With r2SCAN, we obtain for HoMn₂Si₂ [I4/mmm, tetragonal] an ε_2^inter(0.5 eV) of 29, an ε_2^inter(0.75 eV) of 32, an ε_2^inter(1 eV) of 29, an ε_2^inter(1.25 eV) of 23, an ε_2^inter(1.5 eV) of 22 and an ε_2^inter(2 eV) of 17. Calculations on R-3m KPrTe2(10-14) on Fm-3m MgO(100) with r2SCAN+rVV10 yield a work of separation per unit area of 0.41 J/m2, a smallest cross-interface atomic separation of 2.45 Å and an interface dipole of 0.73 eV. Calculations on Ca₂MnPt₄Si₃ [P4̄m2, tetragonal] with r2SCAN yield a shear modulus G of 28.3 GPa, a Young's modulus of 79.1 GPa, a Poisson's ratio of 0.40, a volumetric mass density of 9.37 g/cm3, a bulk modulus (K) of 128 GPa and a universal anisotropy index (5G_V/G_R + K_V/K_R − 6) of 3.8. Calculations on a (110) slab of MgGe₂O₅ [P1̄, triclinic] (top layer O, then O, O and O, from the bulk band edges) with HSE06 yield a surface electron affinity of 4.18 eV. With r2SCAN, we obtain for Nb₄V₃Rh [P4/mmm, tetragonal] a Bader partial charge averaged over Nb sites of 0.23 e, a Bader partial charge averaged over V sites of 0.23 e and a Bader partial charge averaged over Rh sites of -1.62 e. Calculations on Ag₂TeS [Cmc2₁, orthorhombic] with HSE06+SOC yield an undoped conductivity σ along lattice vector c divided by scattering time τ at room temperature of 5.4 ×10¹⁸ per Ω m s, an undoped conductivity σ along lattice vector c divided by scattering time τ at 600 K of 7.3 ×10¹⁸ per Ω m s and an undoped conductivity σ along lattice vector c divided by scattering time τ at 900 K of 10 ×10¹⁸ per Ω m s. Calculations on MgScS₂ [R3̄m, rhombohedral] with PET-MAD-S 1.6 (machine-learned potential) yield a lowest zone-center optical phonon frequency (negative if imaginary) of 206.3 cm⁻¹. With r2SCAN, we obtain for BaPt4Ge [C2/m] a formation energy of -0.59 eV/atom. Measurements on ErVO4 (I41/amd) find a C11 of 256.6 GPa (Brillouin scattering), a C12 of 53 GPa (Brillouin scattering) and a C13 of 79 GPa (Brillouin scattering). Calculations on ErVO4 [I41/amd] with vdW-DF2 yield a modulus of elasticity in shear (isotropic) of 51.2 GPa, an effective isotropic Young modulus Y of 136 GPa, a ν_iso of 0.325, an elastic stiffness coefficient c11 of 238 GPa, an elastic stiffness coefficient c12 of 46.7 GPa and an elastic stiffness coefficient c13 of 81.2 GPa. With Boltzmann equation in r2SCAN, we obtain for Zr₆TaSbO₁₇ [Ima2, orthorhombic] (temperature: 300) a mean fractional phonon linewidth ⟨Γ/ω⟩ at room temperature from r²SCAN of 1.6 % and an off-diagonal fraction κ_OD/κ_L at room temperature (BTE, r2SCAN) of 14.98 %. Calculations on Ca₂ScAu₄Ga₃ [P4̄m2, tetragonal] with r2SCAN yield an electronic DOS at the Fermi energy of 0.51 per eV per atom. Calculations on Na6AuBr8 [I4/mmm] with r2SCAN+rVV10 yield an energy offset ΔE to the next same-spin valence band of 0.43 eV. Calculations on Zr₄SiC₂P [P6̄m2, hexagonal] with r2SCAN yield a D(E) averaged from about 0.2 eV below to about 0.2 eV above E_F of 0.315 states/eV per atom. Calculations on Hf₄Pd₇Ge₆ [Im3̄m, cubic] (at 2.5 gigapascals) with PBEsol yield a volume per atom of 15.9 Å^3/atom. Calculations on Sc₁₂Co₆Sn [Im3̄, cubic] with r2SCAN yield a net magnetic moment μ of 0.02 μ_B/atom. Calculations on RbPbBr₃ [Cmcm, orthorhombic] with r2SCAN+rVV10 yield an energy above hull (E_hull) of 8 meV per atom, a cohesive energy E_c of 3.13 eV/atom, a volumetric mass density of 5.00 g/cm3 and a formation energy per atom including spin-orbit coupling of -1.392 eV/atom.